First-principles data

- Cd4Be3S6Se [R3m]: PET-OMat-S+D3(BJ) (machine-learned potential) (remark: without LO-TO splitting) highest-frequency Γ mode without LO–TO splitting 637 cm^-1
- BiScO4 [P2/c]: r2SCANh (remark: without LO-TO splitting) highest-frequency Γ mode without LO–TO splitting 697 cm^-1
- rocksalt yttrium monotelluride [Fm-3m]: DFT (r2SCAN) (remark: without LO-TO splitting) highest-frequency Γ mode without LO–TO splitting 169 cm^-1
- Ca3MgCu2 [P4/mmm], +0.5% biaxial strain in the (100) plane: DFT (PBEsol) (remark: without LO-TO splitting) highest-frequency Γ mode without LO–TO splitting 206 cm^-1
- Sr3InAlO6 [R-3c]: DFT (r2SCAN) (remark: without LO-TO splitting) highest-frequency Γ mode without LO–TO splitting 600 cm^-1
- Ti4Co3 [R-3]: DFT (PBEsol) (remark: without LO-TO splitting) highest-frequency Γ mode without LO–TO splitting 306 cm^-1
- ScAgAlSn [Pmmm]: hybrid DFT (HSE06) (remark: without LO-TO splitting) highest-frequency Γ mode without LO–TO splitting 263 cm^-1
- cubic rhenium trioxide, at 6 GPa: HSEsol (remark: without LO-TO splitting) highest-frequency Γ mode without LO–TO splitting 782 cm^-1
- Au5In [P-6m2]: DFT (PBEsol) (remark: without LO-TO splitting) highest-frequency Γ mode without LO–TO splitting 150 cm^-1
- Ba2Ag2NpS5 [C2/m]: r2SCAN+rVV10 (remark: without LO-TO splitting) highest-frequency Γ mode without LO–TO splitting 310 cm^-1
- KV4O10 [Cmcm]: vdW-DF-cx (remark: without LO-TO splitting) highest-frequency Γ mode without LO–TO splitting 1051 cm^-1
- CoPdCu2In [P3m1], on the lattice of CoPdAu2In: PET-OMat-S (machine-learned potential) (remark: without LO-TO splitting) highest-frequency Γ mode without LO–TO splitting 176 cm^-1
- CTe2 (carbon ditelluride) [Cmce], at 1.5 GPa: rVV10 (remark: without LO-TO splitting) highest-frequency Γ mode without LO–TO splitting 1011 cm^-1
- Y3CrO6 [R-3]: r2SCAN+U (remark: without LO-TO splitting) highest-frequency Γ mode without LO–TO splitting 634 cm^-1
- α-AuO2F6, at 1 GPa: HSE06+D3(BJ) (remark: without LO-TO splitting) highest-frequency Γ mode without LO–TO splitting 2014 cm^-1
- Ba3Fe2PtO9 [P63mc]: r2SCAN+U (remark: without LO-TO splitting) highest-frequency Γ mode without LO–TO splitting 684 cm^-1
- YLu3S8 [P1]: DFT (PBEsol) (remark: without LO-TO splitting) highest-frequency Γ mode without LO–TO splitting 506 cm^-1
- Ga3AlPAs3 [Pmm2], +1.5% biaxial strain in the (001) plane: DFT (r2SCAN) (remark: without LO-TO splitting) highest-frequency Γ mode without LO–TO splitting 409 cm^-1
- ZnTe (zinc telluride) [P3m1]: CHGNet 0.3.0+D3(BJ) (machine-learned potential) (remark: without LO-TO splitting) highest-frequency Γ mode without LO–TO splitting 163 cm^-1 [expt.: ZnTe (F-43m): highest zone-centre phonon 176.8 cm⁻¹ (inelastic neutron scattering at room temperature)]
- Cd2GeSe4 [I-4]: PET-MAD-S 1.6 (machine-learned potential) (remark: without LO-TO splitting) highest-frequency Γ mode without LO–TO splitting 274 cm^-1
- La3Ir [Pnma]: DFT (r2SCAN) (remark: without LO-TO splitting) highest-frequency Γ mode without LO–TO splitting 134 cm^-1
- Ta4NbCN4 [P3m1]: DFT (PBEsol) (remark: without LO-TO splitting) highest-frequency Γ mode without LO–TO splitting 692 cm^-1
- Cu2NiSnO4 [P2/m]: r2SCAN+U (remark: without LO-TO splitting) highest-frequency Γ mode without LO–TO splitting 697 cm^-1
- Cd3Pb2STe4 [R3m], on the lattice of Cd3Hg2STe4: DFT (PBEsol) (remark: without LO-TO splitting) highest-frequency Γ mode without LO–TO splitting 207 cm^-1